Calculated properties

formula	symmetry	system	theory	electronic heat capacity coefficient γ [mJ/(mol K²)]	measured
YTi2Al4	I4/mmm	(100) surface, 3.4 Å slab	PBEsol+DMFT	25.424	-
Co2Al2SiGe	Imma	-	PBEsol+DMFT	10.926	-
W2IrRh	I4/mmm	-	PBEsol+DMFT	4.492	-
KNi2TeSe	Cmcm	-	PBEsol+DMFT	15.725	-
nickel diselenide (NiSe2)	P-3m1	-	PBEsol+DMFT	3.516	NiSe2 (Pa-3): Sommerfeld coefficient = 8.49 mJ/(mol K²) (by heat capacity)
Ti3TaC2N2	R-3m	(10-10) plane strained biaxially by +2.25%	PBEsol+DMFT	7.472	-
InNiBi	F-43m	(110) surface, 6.7 Å slab	PBEsol+DMFT	5.322	-
Sc3Rh2Ag	P4/mmm	-	PBEsol+DMFT	7.794	-
B20-type manganese monogermanide (MnGe)	-	uniaxially strained by -3% along [001]	PBEsol+DMFT	18.194	unstrained MnGe (P213): Sommerfeld coefficient = 16 mJ/(mol K²)
Lu2NiGa	P4/mmm	-	PBEsol+DMFT	5.976	-
LiRuO3	Pnma	-	PBEsol+DMFT	13.585	-
V2Se	P4/nmm	+2.4% [001] uniaxial strain, lateral dimensions fixed	PBEsol+DMFT	8.688	-
ZrNb2Al4	I4/mmm	-	PBEsol+DMFT	3.045	-
Ta2NbWRu2	Cmmm	-	PBEsol+DMFT	10.782	-
Nb7Ti	I4/mmm	-	PBEsol+DMFT	35.832	Nb0.875Ti0.125 (alloy, Im-3m): Sommerfeld coefficient = 8.9 mJ/(mol K²)
body-centered cubic vanadium metal (V)	-	-	PBEsol+DMFT	5.583	Sommerfeld coefficient = 9.82 mJ/(mol K²)
MnFeSi8	Cmmm	-	PBEsol+DMFT	20.54	-
ScNbMoGa	P4mm	-	PBEsol+DMFT	6.884	-
Pt2Pd	I4/mmm	-	PBEsol+DMFT	12.552	-
TiAg	Pmma	(010) in-plane biaxial strain of +2.4%, no out-of-plane cell relaxation	PBEsol+DMFT	13.286	-
Cs2NiRhS4	P2/m	m/n superlattice, m = 1, n = 1	PBEsol+DMFT	27.160	-
V3WFe2	P4/mmm	-	PBEsol+DMFT	26.772	-
Hf2VC3	P-3m1	-	PBEsol+DMFT	6.942	-
WTiSSe2Te	P3m1	-	PBEsol+DMFT	3.120	-